Calculated properties

BaAg$_2$SiS$_2$Te$_2$ (No. 5), +2.4% biaxial strain in the (001) plane by SevenNet-l3i5 (machine-learned potential) → mean atomic volume 29 A^3/atom
BaPtGa (No. 198) by GGA-PBEsol → mean atomic volume 26 A^3/atom
HgIBr (Cmc21) by r2SCAN+rVV10 → mean atomic volume 36 A^3/atom
VW$_2$Mn$_5$B$_2$ (No. 127) by r²SCAN → mean atomic volume 11 A^3/atom
CuMgCrTe3 (C2/m) by r2SCAN+rVV10 → mean atomic volume 24 A^3/atom
Yb$_3$Pd$_4$Ge$_4$ (No. 71) by r²SCAN → mean atomic volume 19 A^3/atom
Sr$_3$WO$_6$ (tristrontium tungstate) (No. 12), -1% biaxial strain in the (010) plane by HSE06 → mean atomic volume 15 A^3/atom
Pd$_4$B (No. 15) by r²SCAN → mean atomic volume 14 A^3/atom
NbW6 (R-3m) by GFN1-xTB (tight binding) → mean atomic volume 17 A^3/atom
TiFeCoSi (No. 119) by r²SCAN → mean atomic volume 11 A^3/atom
Sc$_2$AgZn$_3$ (No. 25) by r²SCAN → mean atomic volume 18 A^3/atom
C$_{10}$H$_{15}$N$_9$Zn (No. 2) by r2SCAN+rVV10 → mean atomic volume 9 A^3/atom
ZrNb$_2$SiC$_4$ (No. 160) by optPBE-vdW → mean atomic volume 11 A^3/atom
Cu$_2$NiSbS$_4$ (No. 121) by r²SCAN → mean atomic volume 19 A^3/atom
Nd2CuO4 (I4/mmm) by r²SCAN → mean atomic volume 13 A^3/atom [experiment: volume 13.53 Å³/atom (diffraction)]
Ba$_2$AgGe (No. 11) by r²SCAN → mean atomic volume 35 A^3/atom
SrBe$_2$AsP (No. 107) by r²SCAN → mean atomic volume 18 A^3/atom
HfTi$_2$Cu$_2$NiAl$_3$ (No. 38) by HSE06 → mean atomic volume 15 A^3/atom
YSnSe (I4/mmm) by r2SCAN+rVV10 → mean atomic volume 25 A^3/atom
Rb3(O2)2F (Immm) by r²SCAN → mean atomic volume 21 A^3/atom
Hf3IrAu2Al3 (P-62m) by r²SCAN → mean atomic volume 18 A^3/atom
Au$_2$CuIn (No. 123) by r²SCAN → mean atomic volume 17 A^3/atom
K$_5$AmO$_5$ (No. 12) by r²SCAN → mean atomic volume 19 A^3/atom
UO$_2$(SeO$_4$) (uranyl selenate) (No. 2) by r2SCAN+D4 → mean atomic volume 17 A^3/atom [experiment: UO2(SeO4) (P21/c): volume 15.43 Å³/atom (diffraction)]